Simulation summary

YNi2In(11-20) slab (R-3m), 4.4 Å thin film by PBEsol+DMFT → electronic heat capacity coefficient γ 6.140 mJ/(mol K²)
WCo(10-10) slab (R-3m), 3.9 Å thin film by PBEsol+DMFT → electronic heat capacity coefficient γ 14.392 mJ/(mol K²)
W2RuPt9 (P4/mmm) by PBEsol+DMFT → electronic heat capacity coefficient γ 33.42 mJ/(mol K²)
Hf2Rh2Zn (Immm) by PBEsol+DMFT → electronic heat capacity coefficient γ 8.510 mJ/(mol K²)
RuO2 (P42/mnm), +1% uniaxial strain along [100] by PBEsol+DMFT → electronic heat capacity coefficient γ 13.923 mJ/(mol K²); vs experimental value: RuO2 (P42/mnm): Sommerfeld coefficient = 5.13 mJ/(mol K²) (from 1.1 to 10 K, from the heat capacity, on a single crystal)
TiFe2Zn (P4/mmm) by PBEsol+DMFT → electronic heat capacity coefficient γ 44.12 mJ/(mol K²)
VMoFe2 (P4/mmm), (110) surface, 5.8 Å film by PBEsol+DMFT → electronic heat capacity coefficient γ 24.644 mJ/(mol K²)
Ir5Ni (P4/mmm), ε_biax = +1% in the (110) plane by PBEsol+DMFT → electronic heat capacity coefficient γ 16.026 mJ/(mol K²)